Computed values

crystal; symmetry; case; theory; result; experiment
moissanite-6H (carborundum); -; +3% strain applied along the [0001] axis; PET-OMat-S (machine-learned potential); "lattice thermal conductivity (κ_xx + κ_yy + κ_zz)/3 at room temperature 266.8 W m⁻¹ K⁻¹; phonon thermal conductivity perpendicular to the c-axis at room temperature 302.9 W m⁻¹ K⁻¹; κ_L along the c axis at room temperature 194.6 W m⁻¹ K⁻¹; average lattice thermal conductivity of the isotopically pure crystal at room temperature 297.1 W m⁻¹ K⁻¹"; "SiC (6H, P63mc): thermal conductivity 4.9 W/(cm K) (293 K, doping 1e17 cm-3), thermal conductivity 4.9 W/(cm K) (single crystal, in the basal plane, 300 K, n-type, N impurity 1e17 per cm3, longitudinal heat flow); unstrained SiC (6H, P63mc): thermal conductivity 273 W/(m K) (single crystal, along c, 300 K, semi-insulating)"
orthorhombic WCoSi; Ama2, No. 40; -; r2SCAN meta-GGA; atomic volume 12.0 Å³/atom; -
BaMg5In2Te; I4/mmm; -; r²SCAN+rVV10; ΔE_f -0.46 eV per atom; -
CdBiO2Cl; P21/m; sheet, 1 layer; MACE-MPA-0+D3(BJ) (machine-learned potential); energy of cleavage 0.90 J/m2; -
rhombohedral Ca3Sc2Ti3O12; R3, No. 146; -; r2SCAN meta-GGA; atomic volume 11.9 Å³/atom; -
ZrP2S6; P42/m; -; r²SCAN+rVV10; atomic volume 23.7 Å³/atom; -
cubic MgNi2Ga; Fm-3m, No. 225; -; DFT (PBEsol); "ρ 7.045 g/cc; ⟨d_NN⟩ 2.529 angstrom; unit-cell parameter a 5.841 angstrom; mean distance between the gallium site and the 8 closest atoms 2.529 angstrom"; -
tetragonal NbMo3; P4/mmm, No. 123; -; DFT (PBEsol); "softest optical mode frequency at q = 0 (negative if unstable) 170.6 1/cm; ρ_ab (phonon-limited, 300 K) 4.392 uOhm cm; 300 K lattice-scattering resistivity along c 4.614 uOhm cm; e-ph coupling constant 0.276; 300 K electron mean free path 18.22 nm"; -
tetragonal Li2WSe4; I-42m, No. 121; -; r2SCAN meta-GGA; atomic volume 29.0 Å³/atom; -
hexagonal Zr2RuC; P63/mmc, No. 194; -; RPBE; N(E) within ~0.2 eV of E_F 0.678 states/eV per atom; -
alpha-sodium azide; -; -; DFT (PBEsol); structural energy difference relative to the R-3m form -0.02 meV/atom; -
tetragonal YCoC; P42/mmc, No. 131; -; r2SCAN meta-GGA; magnitude of the spin polarization at the Fermi level 0.0 %; -
monoclinic GeTa2O6; Cc, No. 9; -; DFT (PBE); atomic volume 13.1 Å³/atom; -
SrSnPb2; P4/mmm; at 1 GPa; DFT-LDA; calculated bandgap 0.00 eV; -
trigonal CdZnSSe; P3m1, No. 156; -; DFT (PBE); atomic volume 24.9 Å³/atom; -
orthorhombic AgIn2VS4; Fddd, No. 70; without spin polarization; r²SCAN+rVV10; atomic volume 24.8 Å³/atom; -
LuVS4; I41/amd; -; PET-OMAD-S+D3(BJ) (machine-learned potential); softest optical mode frequency at q = 0 (negative if unstable) -52.01 1/cm; -
LiSbF6; R-3; -; DFT (PBE); "ρ 3.42 g/cc; E_hull (compound itself excluded from the hull) -134 meV/atom; crystal binding energy relative to isolated atoms 3.91 eV per atom"; -
Cs2SrCoO4; P21/m; -; r²SCAN+U; net magnetization 0.00 μ_B/atom; -
cubic strontium metagermanate; -; -; r²SCANh; atomic volume 10.9 Å³/atom; SrGeO3 (C2/c): volume 15.91 Å³/atom (293 K, diffraction)
tetragonal Ti2VC3; I4/mmm, No. 139; -; PET-MAD-S 1.6 (machine-learned potential); atomic volume 9.8 Å³/atom; -
Ba in 4 nm of Ga23In13N36; -; -; HSE06 multiphonon and radiative capture coefficients in Shockley-Read-Hall statistics; log10 SRH carrier lifetime -8.53 s; -
cubic LiRuIn2; Fm-3m, No. 225; -; DFT (PBEsol); "N(E) within ~0.2 eV of E_F 0.494 states/eV per atom; mean magnitude of the group velocity on the Fermi surface 6.454 10⁵ m/s; Voigt–Reuss–Hill shear modulus 46.19 GPa; aggregate Young's modulus Y (VRH) 121.5 GPa; second-order elastic constant C11 137.6 GPa; second-order elastic constant C12 95.32 GPa"; -
cubic MgZn3Te4; P-43m, No. 215; -; DFT (PBEsol); "polycrystalline transverse sound velocity 1.936 km s⁻¹; Debye temperature derived from elastic moduli 209.4 K"; -
monoclinic strontium mononitride; C2/m, No. 12; -; r2SCAN meta-GGA; calculated direct band gap 0.66 eV; -
monoclinic Li2CrO3; Cc, No. 9; (010) surface plane, 12.7 Å thick film; DFT (PBE); surface energy σ 0.75 J/m2; -
orthorhombic YMn2PN; Cmcm, No. 63; -; r2SCAN meta-GGA; "maximum magnetic moment on an individual atom 2.74 μB; saturation magnetic polarisation J_s 0.00 T; magnitude of the spin polarization at the Fermi level 0.0 %; ferromagnetic stabilization energy relative to the lowest competing magnetic order -191 meV per magnetic atom"; -
rhombohedral Y2CF2; R-3m, No. 166; -; vdW-DF3-opt2; atomic volume 15.8 Å³/atom; -
orthorhombic CsRb2I3; Immm, No. 71; -; HSEsol; "calculated direct band gap 4.79 eV; ρ 3.69 g/cc"; -
cubic K4AgI3; Pm-3m, No. 221; -; r²SCAN+rVV10; atomic volume 42.5 Å³/atom; -
orthorhombic silver(I) tricyanomethanide; Ima2, No. 46; -; r²SCAN, of the electrons alone, at long wavelengths; "refractive index n 1.774; birefringence δ 0.274"; -
hexagonal RuVN2; P-6m2, No. 187; -; DFT (PBE); "N(E) within ~0.2 eV of E_F 0.717 states/eV per atom; mean magnitude of the group velocity on the Fermi surface 3.253 10⁵ m/s"; -